First-principles data

Within HSE06, TiPtNiZn [I-4m2] is found to have a mean atomic volume of 13.5 A^3/atom. Within r²SCAN, tetragonal Mg$_2$GeSiN$_4$ [#82] is found to have a mean atomic volume of 11.1 A^3/atom. monoclinic C$_{16}$H$_{16}$Br$_2$O$_4$S$_2$ [#15] was studied in r²SCAN+rVV10, where its mean atomic volume equals 10.5 A^3/atom. Within r²SCAN, cubic ZnNiPtHf [#216] is found to have a mean atomic volume of 15.1 A^3/atom. monoclinic InRuLa [#12] was studied in r²SCAN, where its mean atomic volume equals 23.7 A^3/atom. monoclinic Ga$_2$SeTe$_2$ [#8] was studied in BEEF-vdW, where its mean atomic volume equals 31.7 A^3/atom. Within PBEsol, tetragonal NiY$_3$Sb$_3$ [#129] is found to have a mean atomic volume of 25.1 A^3/atom. Within r²SCAN, MnFeGa [Pnma] is found to have a mean atomic volume of 13.2 A^3/atom. Within r²SCAN, triclinic TiMg$_2$O$_4$ [#1] is found to have a mean atomic volume of 10.7 A^3/atom. cubic Mn$_2$WNb [#225] was studied in r²SCAN, where its mean atomic volume equals 13.7 A^3/atom. Within r²SCAN, rhombohedral BiNaS$_2$ [#160] (R3m ordering, 55% unlike pairs) is found to have a mean atomic volume of 24.6 A^3/atom. triclinic CdGe$_2$O$_5$ [#2] was studied in r²SCAN, where its mean atomic volume equals 11.2 A^3/atom. In experiments on LaF3 (P-3c1), the volume is 13.74 Å³/atom (diffraction). LaF3 [Pmmn] was studied in r²SCAN, where its mean atomic volume equals 12.7 A^3/atom. Within PBEsol, tetragonal Mn$_2$HfAs$_2$ [#139] (-1% (110) biaxial strain) is found to have a mean atomic volume of 14.4 A^3/atom. Within BLYP, chalcopyrite SnZnP$_2$ [#122] is found to have a mean atomic volume of 24.6 A^3/atom. cubic RuMnScH$_6$ [#216] was studied in r²SCAN, where its mean atomic volume equals 8.0 A^3/atom.